Computed values

DD-r²SCANH gives alpha-GeSe (Pnma, #62) a calculated band gap of 1.43 eV. Experiment gives it a band gap of 1.13 eV (single crystal, room-temperature absorption).
r²SCAN predicts that Ir$_3$In$_4$ (R-3m, #166) has a formation energy of -0.22 eV/atom.
SevenNet-l3i5 (machine-learned potential) gives BeHF (I212121) a highest zone-centre vibration of the computed cell of 2134 cm⁻¹ and an energy of mixing from BeH2 and BeF2 in the I-42d structure of 8.517 meV/atom.
HSE gives F incorporated on the O sublattice (FO) in Hg$_2$GeO$_4$ (Fddd, #70) a transition level above valence band (+1/0) of 2.24 eV and a transition level below conduction band (+1/0) of 0.04 eV.
GGA-PBEsol gives YAgTe$_2$ (P-42$_1$m, #113) a calculated band gap of 0.79 eV.
r²SCAN+U predicts that Li$_5$Mn$_2$Fe$_3$O$_{10}$ (P-1, #2) has a largest spin moment within a sphere of 3.97 μB.
r²SCAN with HSE06 band edges gives Al on Be's site in Cu2BeSiSe4 (I-42m) a transition level above valence band (+1/0) of 1.65 eV and a transition level below conduction band (+1/0) of 0.05 eV.
r²SCAN predicts that Mg2Sn3O8 (C2/m) has a density of 5.473 g/cm³, a mean distance to the nearest neighbour of 2.035 Å, a lattice constant a of 10.02 Å, a lattice constant b of 6.127 Å, a lattice constant c of 5.353 Å and a β of the conventional cell of 100.3 °.
BEEF-vdW gives A15 Nb$_3$Au (-2.4% biaxial strain in the (001) plane) a volume of 17.5 Å³/atom. When unstrained Nb3Au (Pm-3n) is measured, the volume is 17.66 Å³/atom (diffraction).
r²SCAN gives Mn$_2$Fe$_3$Al$_3$ (Immm, #71) a calculated band gap of 0.00 eV.
r²SCAN+rVV10 predicts that NiIn$_2$Se$_4$ (P1, #1) has a band centre from the valence band top (filled shells, Se 4p) of -2.80 eV.
r²SCAN+rVV10 predicts that tetragonal W$_2$B(001) deposited on hexagonal CuAlO$_2$(10-10) (remark: this method failed a lab check: work of separation) has a work of separation of 2.37 J/m².
r²SCAN gives La$_2$PdAgAs$_2$O$_2$ (P-4m2, #115) a unscreened plasma energy of free electrons of 3.22 eV, a least unscreened plasma energy over polarisations of 0.85 eV, a lowest plasmon of 1.61 eV, a width of clear window above plasmon of 0.47 eV, a sunlight absorbed by an opaque piece of 60 % and a daylight through a 10 nm film of 56 %.
r²SCAN+rVV10 shifted to the HSE06 gap gives BaIn$_2$Te$_4$ (I422, #97) a refractive index at long wavelengths of 2.77, an electronic permittivity of 7.66, a refractive index at 589 nm of 3.20, a birefringence at long wavelengths of 0.284, a birefringence at 589 nm of 0.414 and an onset of direct absorption at 1 per μm of 2.37 eV.
r²SCAN gives SrCo$_2$In$_9$ (P6/mmm, #191) a shear modulus of 33.0 GPa, a Young's modulus of 84.4 GPa, a Poisson ratio of 0.28, a density of 7.41 g/cm³, a hydrostatic bulk modulus of 63.6 GPa and a universal anisotropy index of 0.09.
r²SCAN+rVV10 with HSE06 band edges gives a film of cubic HfO$_2$(110) on orthorhombic BaTiO$_3$(010) a valence offset (film less substrate) of 0.372 eV and a conduction offset (film less substrate) of 2.29 eV.
r²SCAN+rVV10 gives CeGdO$_2$I$_2$ (P4mm, #99) a volume of 24.9 Å³/atom.
r²SCAN+rVV10 gives Ba$_3$SiO (Imma, #74) (remark: has imaginary modes; may be too low, without LO-TO splitting) a highest phonon frequency of 323 cm-1.
r²SCAN+rVV10 predicts that Rb$_2$GeBr$_5$Cl (I4mm, #107) has a quadrupole coupling size (Ge) of 0.685 MHz, a highest NQR line (Ge) of 0.114 MHz, a field gradient Vzz (Cl) of 20.2 ×10²¹ V/m², a field gradient's asymmetry (Cl) of 0.00, a quadrupole coupling size (Cl) of 40.0 MHz and a highest NQR line (Cl) of 20.0 MHz.
r²SCAN+U predicts that AlCrMoO$_6$ (P4$_2$nm, #102) has a shear modulus of 121 GPa, a Young's modulus of 309 GPa, a Poisson ratio of 0.27, a density of 5.02 g/cm³, a hydrostatic bulk modulus of 227 GPa and a universal anisotropy index of 1.4.
r²SCAN+rVV10 predicts that Sn$_2$WO$_7$ (P2$_1$, #4) has a density of 7.42 g/cm³, an energy above competing phases of 27 meV/atom and a cohesive energy of 5.60 eV/atom.
TASK predicts that CaAgPO$_4$ (Cmcm, #63) has a calculated excess of the least direct gap over the band gap in TASK of 0.93 eV.
r²SCAN predicts that ZrNiBC (P4/nmm) has a field gradient Vzz (C) of -1.80 ×10²¹ V/m² and a field gradient's asymmetry (C) of 0.00.
r²SCAN with HSE06 band edges predicts that interstitial Hf in MgHf2O5 (Cmcm) (remark: further charges may be stable) has a transition level above valence band (+4/+3) of 4.35 eV, a transition level below conduction band (+4/+3) of 2.10 eV, a transition level above valence band (+3/+2) of 4.41 eV, a transition level below conduction band (+3/+2) of 2.04 eV, a transition level above valence band (+2/+1) of 4.88 eV and a transition level below conduction band (+2/+1) of 1.57 eV.
r²SCAN with HSE06 band edges gives thortveitite-type Sc$_2$Si$_2$O$_7$ (remark: only lower bounds) a p type limit above valence band of 1.57 eV and a n type limit below conduction band of 0.45 eV.
r²SCAN gives MnRhP (Pnma, #62) a field gradient Vzz (P) of 1.70 ×10²¹ V/m² and a field gradient's asymmetry (P) of 0.66.
HSE predicts that LiAgAlBS$_4$ (I-4, #82) has a calculated least direct gap of 3.92 eV.
r²SCAN+rVV10 predicts that C18H24MgN2O10 (P-1) has a field gradient Vzz (N) of -5.49 ×10²¹ V/m², a field gradient's asymmetry (N) of 0.76, a quadrupole coupling size (N) of 2.72 MHz, a highest NQR line (N) of 2.56 MHz, a field gradient Vzz (Mg) of 0.44 ×10²¹ V/m² and a field gradient's asymmetry (Mg) of 0.78.
r²SCAN gives Zr$_9$Ni$_{11}$ (I4/m, #87) a colour CIELAB (L*) of 76, a colour CIELAB (a*) of 1, a colour CIELAB (b*) of -2 and a colour CIELAB (C*) of 2.
r²SCAN+SOC gives AgSn2As3 (Cc) (remark: The undoped crystal's own electrons and holes change the coefficient by 10 μV/K or more up to 10¹⁹ per cm³ at 300 K, up to 10²⁰ at 600 K and up to 10²⁰ at 900 K, and the second set's often at heavier doping and lower temperature too. Those values, of which some even have their sign reversed, hang on the overlap, and on giving electrons and holes the same relaxation time. r2SCAN can close a real gap. HSE06 gives these bands a gap of 0.04 eV) a undoped Seebeck coefficient (300 K) of 15 μV/K, a undoped Seebeck coefficient (600 K) of -26 μV/K and a undoped Seebeck coefficient (900 K) of -51 μV/K.
r²SCAN gives HfZrFe$_4$ (F-43m, #216) a density of 9.29 g/cm³, an energy above competing phases of 3 meV/atom, a cohesive energy of 5.34 eV/atom and a states at Fermi level of 0.55 per eV per atom.
r²SCAN predicts that a dilute V solute on Ta's site in AlB2-type TaB2 (P6/mmm) (remark: with a chemical potential of -1.32 eV for the replaced atom) has a heat of solution from its element of -1.64 eV.